PtSeTe/HfNI van der Waals heterostructure by r2SCAN+rVV10 with HSE06 band edges (remark: this method failed a lab check: barrier for holes) -> hole barrier from the lower sheet into the upper -0.438 eV
Pd3PtGe4 (Pm) by GAM -> density of states within about 0.2 eV of the Fermi level 0.264 states/eV per atom
LaCdSbO (P4/nmm), at T = 300 K by r2SCAN -> frequency below which heat is carried in 100 nm grains (50%) 58 cm-1, frequency below which heat is carried in 100 nm grains (90%) 294 cm-1
quaternary Heusler VFeCoAl (F-43m) by r2SCAN (remark: metallic, and in good metals electrons carry most of the heat) -> bulk over shear modulus 1.46, longitudinal sound speed 7.15 km/s, transverse sound speed 4.28 km/s, mean sound speed 4.74 km/s, Debye temperature 620 K, minimum lattice thermal conductivity 1.7 W/(m K)
ZnLi3 (Pm-3m) by r2SCAN -> lowest optical phonon at the zone centre (negative if imaginary) 181.2 cm⁻¹
AgHgBrF2 (P2_1/m) by r2SCAN+rVV10 -> hole mass (at 9° from [101]) 1.5 m_e, hole mass (along b) 6.4 m_e, hole mass (at 20° from a) 13 m_e
orthorhombic Pb2OClF (010) with a cubic ZnGa2O4 (100) overlayer by r2SCAN+rVV10 -> work of separation 0.98 J/m², shortest distance across 2.36 Å, interface dipole -0.41 eV
SrPtRhO6 (P312) by HSE06 -> theoretical least direct gap 0.70 eV
LaIrAs (I4_1md) by r2SCAN -> nearest neighbours (Ir–As) 2.46 Å, nearest neighbours (La–As) 3.21 Å
NH4NiPO4·6H2O (Pmn2_1) by r2SCAN+U+rVV10 -> log moment slope with log volume -0.02, hydrostatic bulk modulus 54.8 GPa
Cs2Cu2AuBr6 (C2/m) by r2SCAN+rVV10 -> interband ε2 (3 eV) 1.4, interband ε2 (5 eV) 1.6
SrNi2Si3 (Cmcm) by r2SCAN -> nearest neighbours (Ni–Si) 2.34 Å, nearest neighbours (Sr–Si) 3.16 Å
PbFCl-type barium fluoride iodide by r2SCAN and r2SCAN+rVV10 -> static dielectric constant 8.7 [experimental value: static permittivity = 8.8]
monoclinic ZrO2 (P21/c), C on O's site next to Ge on Zr's site by HSE06 (remark: the host may rearrange around C_O(+4)) -> binding energy (positive if they attract) (C_O(+4) + Ge_Zr(0) → C_O–Ge_Zr(+4)) 2.40 eV
Ca4P2Te (I-42d) by r2SCAN+rVV10 and r2SCAN (remark: signs depend on the cell's orientation) -> piezoelectric strain coefficient (d14) 11.7 pC/N, piezoelectric strain coefficient (d36) 13.0 pC/N
YSc3O6 (Ia-3), Cl-on-O substitution (Cl_O), growth conditions giving the lowest defect formation energy by r2SCAN with HSE06 band edges (remark: further charges may be stable) -> formation energy with Fermi level at valence band top (charge +1) -2.19 eV